DFT results

Formula	Space group	Case	measured	Functional	Remark	Result
Hf3Cu2	I4/mmm, No. 139	-	-	DFT-r2SCAN	metallic, and in good metals electrons carry most of the heat	K/μ 2.18; longitudinal wave speed c_L 4.03 km s⁻¹; v_t 2.15 km s⁻¹; Debye-averaged speed of sound 2.40 km s⁻¹; Θ_D 274 K; minimum lattice thermal conductivity 0.68 W/m-K
Si8Ge3C3Sn2	Pm	-	-	DFT-r2SCAN	-	formation enthalpy 0.37 eV per atom
Cs2RbKCl4	P2/m, No. 10	-	-	DFT-r2SCAN	-	volume per atom 38.1 Å3/atom
LiGe3SbTe5	R3m, No. 160	-	-	Boltzmann equation in r²SCAN	-	wave-like tunneling fraction of the lattice thermal conductivity at 300 K from the Boltzmann transport equation with r2SCAN 27.79 %; ratio of maximum to minimum directional lattice thermal conductivity at 300 K from the Boltzmann transport equation with the r2SCAN functional 3.26; r2SCAN BTE phonon thermal conductivity κ_ph in the direction of poorest heat conduction at 300 K 0.34 W/m-K; ⟨Γ/ω⟩ (phonon BTE, r2SCAN, 300 K) 7.24 %; average lattice thermal conductivity at 300 K (r2SCAN) 0.857 W/m-K
Tl2MgO4	Imma, No. 74	-	-	r²SCAN shifted to the HSE06 gap	-	n(0) 2.37; ion-clamped dielectric constant 5.60; RI at 589 nm 2.53; birefringence in the long-wavelength limit 0.108; Δn at 589 nm 0.229; direct optical absorption onset E_onset at 1 μm⁻¹ 1.01 eV
CoTa2O7	P1, No. 1	-	-	r²SCAN+U+rVV10	the magnetic order is undecided	maximum local magnetic moment 2.89 μ_B; spontaneous magnetization 0.00 T
Am3SbO3	C2/m, No. 12	-	-	DFT-r2SCAN	-	density of states at the Fermi level 0.65 per eV per atom
SrPdCu4	P-6m2, No. 187	biaxial ε_∥ = +0.75%, (0001) plane	-	BLYP	doubtful: the k-mesh, or the interpolation on it, may be too coarse	near-Fermi-level density of states (DOS, window half-width ≈ 0.2 eV) 0.287 states/eV per atom
Ba3Bi2S7	I4/mmm, No. 139	-	-	MACE-MPA-0 (machine-learned potential)	-	formation enthalpy -1.07 eV per atom
KNO3	R3m, No. 160	free holes	-	r²SCAN + spin-orbit coupling	-	Seebeck coefficient S at T = 300 K and doping concentration 1e+18 cm⁻³ 691 uV/K; Seebeck coefficient S at T = 300 K and doping concentration 1e+19 cm⁻³ 492 uV/K; Seebeck coefficient S at T = 300 K and doping concentration 1e+20 cm⁻³ 297 uV/K; Seebeck coefficient S at T = 300 K and doping concentration 1e+21 cm⁻³ 127 uV/K
PuSn2Sb	P4/mmm, No. 123	119Sn Mössbauer effect	-	r²SCAN+rVV10	-	Sn Mössbauer shift δ (w.r.t. CaSnO3 or SnO2) 2.44 mm/s
Mg6Al7	R-3m	-	-	DFT-r2SCAN	-	interstitial electron count per f.u. 0.35
AgPbMgCl5	C2/c, No. 15	-	-	r²SCAN+rVV10	-	nearest-neighbour bond length d(Mg–Cl) 2.40 angstrom; nearest-neighbour bond length d(Ag–Cl) 2.59 angstrom; nearest-neighbour bond length d(Pb–Cl) 2.86 angstrom
Ca2YPt	Amm2, No. 38	-	-	DFT-r2SCAN	-	mean Bader atomic volume of calcium 23.9 Å³; mean Bader atomic volume of yttrium 38.2 Å³; mean Bader atomic volume of platinum 43.0 Å³
CaMg2NBi	P4/mmm, No. 123	-	-	mTASK	-	hole effective mass (harmonic mean over directions) 0.165 m₀; median photon energy of the optical transitions 4.662 eV
SnHfSi2O8	Cmm2, No. 35	-	-	mBJ	-	calculated energy gap 4.44 eV
Zr2TiPtN	P4/mmm, No. 123	-	-	DFT-r2SCAN	-	imaginary part of the interband dielectric function at 0.5 eV 37; imaginary part of the interband dielectric function at 0.75 eV 27; imaginary part of the interband dielectric function at 1 eV 27; imaginary part of the interband dielectric function at 1.25 eV 27; imaginary part of the interband dielectric function at 1.5 eV 25; imaginary part of the interband dielectric function at 2 eV 17
LaF3	P63cm	(10-10) surface, ending in F over LaF, F and LaF3, from the bulk band edges	LaF3 (P-3c1): surface ionisation energy 11.7 eV (film, ultraviolet photoemission threshold)	DFT-r2SCAN	-	E_vac − E_VBM 8.17 eV
Ti3Ru2Pt	P4/mmm	-	-	DFT-r2SCAN	-	worst-axis ρ_0λ 25.2 ×10⁻¹⁶ Ω m²
V2Sb	I4/mmm, No. 139	-	-	DFT-r2SCAN	-	net magnetization 0.00 μB per atom
ZrIrSn	F-43m, No. 216	-	-	DFT-r2SCAN	-	volume-normalised absorption cross-section of a small spherical particle in water over 400–700 nm 5.4 μm²/μm³; volume-normalised absorption cross-section of a small spherical particle in water over 700–1350 nm 9.0 μm²/μm³
P-6m2 WN(10-10)/Pbam PbZrO3(001) interface	-	-	-	r²SCAN+rVV10	-	shortest interatomic distance across the interface 2.08 angstrom; interface dipole barrier 2.41 eV
AgInGeS4	I-4	at 600 K	-	r²SCAN+rVV10	-	size of cubic forces relative to harmonic forces in per cent for classical thermal motion 27; % of heat-carrying phonon scattering from 4ph processes 34; coherences' conductivity κ_C as a percentage of total lattice thermal conductivity 15
SrCu4Si2	I4/mcm, No. 140	-	-	DFT-r2SCAN	-	N_4d(E_F) of Sr in states/(eV·Sr atom) 0.32; N_3d(E_F) of Cu in states/(eV·Cu atom) 0.12; N_3p(E_F) of Si in states/(eV·Si atom) 0.45
SrZnIn2	Cmcm, No. 63	-	-	DFT-r2SCAN	-	R(450 nm) 54 %; R(550 nm) 55 %; R(633 nm) 54 %; R(650 nm) 54 %
Cs2RbKF4	P2/m, No. 10	-	-	DFT-r2SCAN	-	m*_DOS (electrons) 0.46 m₀; electron effective density of states (Nc) at 300 K 7.8e+18 cm⁻³; energy separation to the next conduction band 0.26 eV; hole effective mass 4.0 m₀; hole density-of-states effective mass 9.2 m₀; effective density of states for holes at T = 300 K 7e+20 cm⁻³
Pn-3m Cu2O(110)/Pm-3m BaSnO3(110) heterostructure	-	-	-	r²SCAN+rVV10 with HSE06 band edges	-	valence-band offset (Cu2O minus BaSnO3) 2.19 eV; conduction-band offset (Cu2O minus BaSnO3) 1.55 eV
NbWIr2	P4/mmm, No. 123	-	-	DFT-r2SCAN	-	imaginary part of the interband dielectric function at 3 eV 24; imaginary part of the interband dielectric function at 5 eV 15
PtNiPb2O6	R3	-	-	mTASK	-	maximum local spin moment 1.708 μ_B
Li3Sr2NbN4	Pnnm	-	-	DFT-r2SCAN	-	m_e* 0.85 m₀
Ca5Sn2As6	Pbam, No. 55	Sn self-interstitial (Sn_{i})	-	r²SCAN+rVV10 with HSE06 band edges	-	no. of unpaired electrons for defect charge +2 0.00; no. of unpaired electrons for defect charge 0 0.00; no. of unpaired electrons for defect charge -1 1; no. of unpaired electrons for defect charge -2 0.00
CuCdGaS3	Cm, No. 8	-	-	DFT-HSE06	-	calculated energy gap 1.42 eV